Formula, Space group, experimental value, Method, Vertex-corrected QSGW band gap [eV], Minimum direct band gap from QSGW with vertex corrections [eV]
CaZn₂N₂, No. 164, "band gap = 1.92 eV (trigonal, isostructural to CaMg2N2, ceramic, 300 K, photoluminescence), band gap = 1.98 eV (trigonal, isostructural to CaMg2N2, ceramic, 10 K, photoluminescence)", QSGW with the vertex, 2.43, 2.43
defect chalcopyrite zinc aluminum selenide, -, "band gap = 3.52 eV (at 13 K, by optical spectroscopy, on a single crystal), band gap = 3.5 eV (single crystal, 298 K)", QSGW with the vertex, 4.10, 4.10